## titanite-type NaFeAsO4F
r²SCAN+U results
enthalpy of formation: -1.96 eV atom⁻¹

## triclinic C14H9LaN2O10 in P-1
r²SCAN+rVV10 results
enthalpy of formation: -0.81 eV atom⁻¹

## orthorhombic ZnCoTi in Cmcm
r2SCAN results
enthalpy of formation: -0.24 eV atom⁻¹

## ZnAgGaSe2S in P1
LDA results
remark: doubtful: it includes the strain energy of another functional's geometry
enthalpy of formation: -0.51 eV atom⁻¹

## NiAuZn3 in P21/m
PET-OMat-S (machine-learned potential) results
enthalpy of formation: -0.17 eV atom⁻¹

## tetragonal In2Co in P4/mmm
LDA results
remark: doubtful: it includes the strain energy of another functional's geometry
enthalpy of formation: -0.06 eV atom⁻¹

## tetragonal Au2Y in I4/mmm
LDA results
enthalpy of formation: -0.91 eV atom⁻¹
experiment: formation enthalpy -0.8768 eV/atom (high-temperature direct synthesis calorimetry)

## MgCd2STe2 in I-4m2
PBEsol results
enthalpy of formation: -0.58 eV atom⁻¹

## orthorhombic TiMn2Sr6Ge3O18 in Pmmm
r2SCAN results
enthalpy of formation: -2.67 eV atom⁻¹

## hexagonal MoCrSe4 in P-6m2
r²SCAN+rVV10 results
enthalpy of formation: -0.65 eV atom⁻¹

## trigonal V2Nb3Ta2N7 in P3m1
HSE06 results
remark: doubtful: it includes the strain energy of another functional's geometry
enthalpy of formation: -1.29 eV atom⁻¹

## rhombohedral ordered In0.6Al0.4Sb in R3m
TPSS results
remark: doubtful: it includes the strain energy of another functional's geometry
enthalpy of formation: -0.07 eV atom⁻¹

## hexagonal rubidium nickel fluoride in P6_3/mmc
r²SCAN+U results
enthalpy of formation: -2.65 eV atom⁻¹

## orthorhombic barium metaniobate in Pmma
r2SCAN results
enthalpy of formation: -3.08 eV atom⁻¹

## orthorhombic InLaTe2 in Amm2
r²SCAN+rVV10 results
enthalpy of formation: -1.33 eV atom⁻¹

## YIn2ScN4 in Pm
RPA@r²SCAN results
enthalpy of formation: -0.86 eV atom⁻¹

## monoclinic NbCa3O5 in P2_1/c
r2SCAN results
enthalpy of formation: -3.10 eV atom⁻¹

## BePN2 in P21/c
r2SCAN results
enthalpy of formation: -0.88 eV atom⁻¹

## trigonal Hf3STe5 in P3m1
LDA results
enthalpy of formation: -0.96 eV atom⁻¹

## tetragonal Ti5TaC3N3 in P4mm
PBEsol results
enthalpy of formation: -1.38 eV atom⁻¹

## monoclinic Cd2Mg2Te3Se in C2
r²SCAN+rVV10 results
enthalpy of formation: -0.84 eV atom⁻¹

## Ti5Nb4Ir in P4/mmm
HSE06 results
remark: doubtful: it relaxed to a cell whose proportions differ from the given one's by over 8%
enthalpy of formation: -0.12 eV atom⁻¹

## tetragonal Ga2Pt4Ba in P4_2/mnm
r2SCAN results
enthalpy of formation: -0.73 eV atom⁻¹

## tetragonal ReVFeSr3O9 in P4mm
r2SCAN results
enthalpy of formation: -2.60 eV atom⁻¹

## tetragonal CdAuBaGe2 in I-4m2
LAK results
remark: doubtful: it includes the strain energy of another functional's geometry
enthalpy of formation: -0.39 eV atom⁻¹

## CdYb2S4 thiospinel
rVV10 results
enthalpy of formation: -1.44 eV atom⁻¹

## monoclinic strontium ferrate(IV) in C2/m
r²SCAN+U results
enthalpy of formation: -2.09 eV atom⁻¹

## rhombohedral In3B4P4As3 in R3m
r2SCAN results
enthalpy of formation: 0.07 eV atom⁻¹

## ScNbO4 in I41md
HSE06 results
enthalpy of formation: -3.18 eV atom⁻¹

## rhombohedral As3Te2 in R-3m
r²SCAN+rVV10 results
enthalpy of formation: 0.07 eV atom⁻¹

## monoclinic SnGaBi2Te6 in P2_1/m
r²SCAN+rVV10 results
enthalpy of formation: -0.27 eV atom⁻¹

## Sr3BN3 in P63/m
HSE06 results
enthalpy of formation: -0.81 eV atom⁻¹